orthorhombic BaCaCuSi3 (space group Fmmm) by r2SCAN => E_form -0.51 eV/atom
cubic Laves phase ZrCo2 by revPBE+D3 => E_form -0.38 eV/atom; vs measured: formation enthalpy -107 kJ/mol, or -0.371 eV/atom (298 K, direct synthesis calorimetry)
potarite (PdHg) by r2SCAN => E_form -0.22 eV/atom; vs measured: formation enthalpy -11.3 kcal/mol, or -0.245 eV/atom
trigonal Ag5Cu (space group P-3m1) by PBEsol => E_form 0.05 eV/atom
rhombohedral Mo3Si4C7 (space group R3m) by r2SCAN => E_form 0.06 eV/atom
hexagonal CaNbB4 (space group P6/mmm) by r2SCAN => E_form -0.59 eV/atom
Mg2Ru2Sn (space group P4/mbm) by r2SCAN => E_form -0.09 eV/atom
tetragonal Tl2BaPtO4 (space group I-4m2) by AM05 => E_form -1.08 eV/atom